First-principles data

UPb2CaO6 (space group P2_1/c, #14) by r2SCAN → volume per atom 15.7 Å³ per atom
CuRb2AsCl6 (space group Fm-3m, #225) by r2SCAN+rVV10 → volume per atom 24.5 Å³ per atom
Bi3Sc6TeSe2 (space group C2/m, #12) by SevenNet-0 (machine-learned potential) → volume per atom 24.6 Å³ per atom
Al3RhCa3Si2 (space group P-62m, #189) by r2SCAN → volume per atom 19.8 Å³ per atom
CuRh2Nb (space group Fm-3m, #225) by LDA → volume per atom 13.7 Å³ per atom
BiInSr (space group Pnma, #62) by r2SCAN+rVV10 → volume per atom 34.6 Å³ per atom
CoCu2YBa2O7 (space group Pmmm, #47) by r2SCAN+U → volume per atom 13.4 Å³ per atom
PbInLu6C2 (space group P4/mmm, #123), 1 + 1 superlattice by r2SCAN → volume per atom 21.6 Å³ per atom
Ir5FeW4 (space group P4/mmm, #123) by r2SCAN → volume per atom 14.6 Å³ per atom
Cu2CaP2 (space group I4/mmm, #139) by r2SCAN+rVV10 → volume per atom 15.3 Å³ per atom
PtSc2Ge (space group Fm-3m, #225) by r2SCAN → volume per atom 18.4 Å³ per atom
Cr2As (space group P-62m, #189) by r2SCAN → volume per atom 15.2 Å³ per atom; vs measured: Cr2As (P4/nmm): volume 13.64 Å³/atom (diffraction)
Ti5Mn3Y3Ca5O24 (space group P1, #1) by r2SCAN+U → volume per atom 11.2 Å³ per atom
Au2AgCa (space group Cmcm, #63) by r2SCAN → volume per atom 20.2 Å³ per atom
TiBaN2 (space group P4/nmm, #129) by HSE06 → volume per atom 15.8 Å³ per atom
Sn2CuPd2Au (space group P3m1, #156) by r2SCAN → volume per atom 17.0 Å³ per atom
InMnF3 (space group Pm-3m, #221) by r2SCAN+U → volume per atom 15.2 Å³ per atom
Ga2InYI6 (space group R3, #146) by r2SCAN+rVV10 → volume per atom 40.9 Å³ per atom
CuPt-ordered GaAs0.5P0.5 by r2SCAN+rVV10 → volume per atom 21.3 Å³ per atom
Al2NiCo (space group P4/mmm, #123) by PBEsol → volume per atom 11.5 Å³ per atom
B4N3P (space group Amm2) by vdW-DF2 → volume per atom 7.7 Å³ per atom
ordered Ca4NPTe0.5Se0.5 (space group Amm2, #38) by PBEsol → volume per atom 22.8 Å³ per atom
MnRh3 (space group Cmmm) by r2SCAN → volume per atom 13.8 Å³ per atom
LaSr2SbO6 (space group P2_1/c, #14) by r2SCAN → volume per atom 15.1 Å³ per atom
ordered LiBeP0.5As0.5 (space group P4mm, #99) by r2SCAN → volume per atom 13.7 Å³ per atom
RhNa2CsCl6 (space group R-3, #148), at 2 GPa by LDA → volume per atom 24.9 Å³ per atom
TcBi3O7 (space group P2_1, #4) by r2SCAN → volume per atom 14.4 Å³ per atom
HgCu2Br3I (space group P1, #1) by GFN1-xTB (tight binding) → volume per atom 30.0 Å³ per atom
FrLiNd2O4 (space group Cmcm) by r2SCAN → volume per atom 17.2 Å³ per atom
TlBa2SbO6 (space group I4/m, #87), at 8 GPa by HSE12s+SOC → volume per atom 13.8 Å³ per atom
PSeCl (space group P2_1/m, #11) by rVV10 → volume per atom 23.5 Å³ per atom
InPdPt (space group C2/m, #12) by r2SCAN → volume per atom 16.6 Å³ per atom